{"compound": "Sc2Zr4In3", "space_group": "C2/m", "method": "r2SCAN meta-GGA", "shear modulus [GPa]": 31.7, "Young's modulus [GPa]": 84.6, "Poisson ratio": 0.33, "density [g/cm³]": 6.49, "hydrostatic bulk modulus [GPa]": 83.9, "universal anisotropy index": 8.5}
{"compound": "Hf3Ti2Al4", "space_group": "C2/m", "method": "r2SCAN meta-GGA", "shear modulus [GPa]": 76.1, "Young's modulus [GPa]": 188, "Poisson ratio": 0.23, "density [g/cm³]": 7.50, "hydrostatic bulk modulus [GPa]": 117, "universal anisotropy index": 0.45}
{"compound": "Rb10Pt9S14", "space_group": "R3m", "method": "r2SCAN meta-GGA", "shear modulus [GPa]": 5, "Young's modulus [GPa]": 15}
{"compound": "ScHfB4", "space_group": "C2/m", "method": "DFT (PBEsol)", "shear modulus [GPa]": 234, "Young's modulus [GPa]": 525}
{"compound": "Ba6BiAl(BO3)6", "space_group": "R-3", "method": "r2SCAN+rVV10", "shear modulus [GPa]": 40, "Young's modulus [GPa]": 104}
{"compound": "ScMgRh4In2", "space_group": "P4/mmm", "method": "r2SCAN meta-GGA", "shear modulus [GPa]": 79.0, "Young's modulus [GPa]": 203, "Poisson ratio": 0.29, "density [g/cm³]": 9.25, "hydrostatic bulk modulus [GPa]": 159, "universal anisotropy index": 0.10}
{"compound": "monoclinic InVO4", "space_group": "C2/m", "method": "r2SCAN meta-GGA", "shear modulus [GPa]": 41.5, "Young's modulus [GPa]": 113, "Poisson ratio": 0.36, "density [g/cm³]": 4.60, "hydrostatic bulk modulus [GPa]": 131, "universal anisotropy index": 1.4, "expt.": "InVO4 (Cmcm): bulk modulus 69 GPa (powder, synchrotron X-ray diffraction in a diamond-anvil cell); InVO4 (phase not stated): density 4.61 g/cm³ (crystalline phase)"}
{"compound": "pyrochlore Hg2Ru2O7", "method": "r2SCAN meta-GGA", "shear modulus [GPa]": 83, "Young's modulus [GPa]": 216}
{"compound": "Co3Mn3Sn2O16", "space_group": "Cm", "method": "r2SCAN+U", "shear modulus [GPa]": 73.1, "Young's modulus [GPa]": 188, "Poisson ratio": 0.29, "density [g/cm³]": 5.38, "hydrostatic bulk modulus [GPa]": 146, "universal anisotropy index": 0.25}
{"compound": "Zr3NiPt2Ga2Al", "space_group": "Amm2", "method": "r2SCAN meta-GGA", "shear modulus [GPa]": 78.5, "Young's modulus [GPa]": 203, "Poisson ratio": 0.29, "density [g/cm³]": 9.65, "hydrostatic bulk modulus [GPa]": 163, "universal anisotropy index": 0.37}
{"compound": "Sr3Ru4Sn4", "space_group": "I-43m", "method": "r2SCAN meta-GGA", "shear modulus [GPa]": 39.0, "Young's modulus [GPa]": 102, "Poisson ratio": 0.31, "density [g/cm³]": 7.09, "hydrostatic bulk modulus [GPa]": 89.6, "universal anisotropy index": 0.03}
{"compound": "beta-rhenium tetrachloride", "space_group": "P2/c", "method": "r2SCAN+rVV10", "shear modulus [GPa]": 12.2, "Young's modulus [GPa]": 29.7, "Poisson ratio": 0.22, "density [g/cm³]": 4.59, "hydrostatic bulk modulus [GPa]": 15.4, "universal anisotropy index": 1.1}
{"compound": "BaLaCuSe2S", "space_group": "Cmcm", "method": "r2SCAN+rVV10", "shear modulus [GPa]": 28.8, "Young's modulus [GPa]": 73.0, "Poisson ratio": 0.27, "density [g/cm³]": 5.59, "hydrostatic bulk modulus [GPa]": 51.8, "universal anisotropy index": 0.43}
{"compound": "Li3LaBi2", "space_group": "P-3m1", "method": "r2SCAN meta-GGA", "shear modulus [GPa]": 28.8, "Young's modulus [GPa]": 69.3, "Poisson ratio": 0.20, "density [g/cm³]": 6.50, "hydrostatic bulk modulus [GPa]": 39.0, "universal anisotropy index": 1.2}
{"compound": "CsRbMgGeTe4", "space_group": "C2", "method": "r2SCAN+rVV10", "shear modulus [GPa]": 6.4, "Young's modulus [GPa]": 16.6}
{"compound": "C8H8OS2", "space_group": "P21", "method": "r2SCAN+rVV10", "shear modulus [GPa]": 6.6, "Young's modulus [GPa]": 16.8, "Poisson ratio": 0.28, "density [g/cm³]": 1.59, "hydrostatic bulk modulus [GPa]": 12.6, "universal anisotropy index": 0.63}